When monoclinic Mn₅C₂ (C2/c, no. 15) is calculated with r2SCAN, the mass density is 6.85 g cm⁻³, the atomization energy per atom is 4.48 eV/atom and the D(EF) is 0.369 per eV per atom. Measurements on it find a density of 7.36 g/cm³ (X-ray).
We ran r2SCAN on Al2SbAs (P4/mmm) and found that its mass density is 4.957 g cm⁻³, its mean NN distance is 2.757 Å, its average nearest-neighbor distance around As (CN = 6) is 2.759 Å and its average nearest-neighbor distance around Sb (CN = 6) is 2.759 Å.
We ran r2SCAN on LiHS (Ama2) and found that its mass density is 1.409 g cm⁻³, its mean NN distance is 1.724 Å, its unit cell dimension a is 6.110 Å, its b lattice parameter is 5.570 Å, its unit cell dimension c is 5.543 Å and its average distance from the S site to the atoms in its nearest-neighbour shell is 1.344 Å. Experiment gives it a = 6.157, b = 5.618, c = 5.515 Å (diffraction, on the paper's own axes). Experiment gives LiHS (P42/mmc) a density of 1.38 g/cm³.
We ran PBEsol on monoclinic ZrMoGa₃ (C2/c, no. 15) and found that its mass density is 8.04 g cm⁻³ and its D(EF) is 0.48 per eV per atom.
We ran r2SCAN on orthorhombic GeTiO₄ (Cmmm, no. 65) and found that its mass density is 5.144 g cm⁻³, its mean NN distance is 1.909 Å, its unit cell dimension a is 6.388 Å, its b lattice parameter is 6.425 Å, its unit cell dimension c is 2.902 Å and its mean distance d_avg of the 6 nearest atoms from the Ti site is 1.953 Å.
When SrZn2TeO6 (R-3) is calculated with r2SCAN, the mass density is 5.330 g cm⁻³, the mean NN distance is 2.009 Å, the unit cell dimension a is 5.272 Å, the unit cell dimension c is 17.16 Å and the mean distance d_avg of the 6 nearest atoms from the Zn site is 2.153 Å.
We ran r2SCAN on trigonal Zr₅In₂C₃H₂ (P3m1, no. 156) and found that its mass density is 6.66 g cm⁻³, its energy above the lowest-energy combination of other phases is 13 meV/atom, its atomization energy per atom is 5.89 eV/atom and its D(EF) is 0.25 per eV per atom.
We ran r²SCAN+rVV10 on amorphous Zr90Ta10 oxide (remark: a learned potential made the glass) and found that its ρ is 5.78 g cm⁻³.
We ran r2SCAN on tetragonal Ga₈Si (I4/mmm, no. 139) and found that its mass density is 5.89 g cm⁻³, its energy above the lowest-energy combination of other phases is 175 meV/atom, its atomization energy per atom is 2.87 eV/atom and its D(EF) is 0.41 per eV per atom.
We ran r2SCAN on tetragonal Mo₂O₃ (P4/mbm, no. 127) and found that its mass density is 5.95 g cm⁻³, its energy above the lowest-energy combination of other phases is 131 meV/atom, its atomization energy per atom is 5.72 eV/atom and its D(EF) is 0.16 per eV per atom.
When trigonal Co₂TaO₆ (P-31m, no. 162) is calculated with r2SCAN, the mass density is 7.72 g cm⁻³, the energy above the lowest-energy combination of other phases is 51 meV/atom, the atomization energy per atom is 5.72 eV/atom and the D(EF) is 0.56 per eV per atom.
When amorphous Al₁₈.₄Si₇.₅Lu₇.₁Hf₄.₅O₆₂.₄ is calculated with r²SCAN+rVV10 (remark: a learned potential made the glass), the ρ is 5.205 g cm⁻³, the Young's modulus E is 125 GPa, the mean cationic coordination number ⟨CN⟩ is 5.00, the average bond distance is 1.936 Å and the per-atom formation energy is -3.34 eV/atom.
We ran r2SCAN on Hg7S6Te (R-3m) and found that its mass density is 9.236 g cm⁻³, its mean NN distance is 2.766 Å, its unit cell dimension a is 3.958 Å, its unit cell dimension c is 68.53 Å and its mean distance d_avg of the 6 nearest atoms from the Hg site is 2.811 Å.
When amorphous Hf₁₁.₂Si₉Al₇.₉Y₇.₉O₆₄ is calculated with r²SCAN+rVV10 (remark: a learned potential made the glass), the ρ is 5.60 g cm⁻³.
We ran r2SCAN on trigonal BaRhSbO₆ (P-31c, no. 163) and found that its mass density is 5.483 g cm⁻³, its mean NN distance is 2.047 Å, its unit cell dimension a is 5.273 Å, its unit cell dimension c is 11.52 Å and its mean distance d_avg of the 6 nearest atoms from the Sb site is 1.996 Å.
When amorphous iron-cobalt-zirconium (76 at.% Fe, 13 at.% Co and 11 at.% Zr) is calculated with r2SCAN (remark: a learned potential made the glass), the ρ is 7.646 g cm⁻³, the mean coordination number is 12.59, the average bond distance is 2.659 Å and the per-atom formation energy is 0.055 eV/atom.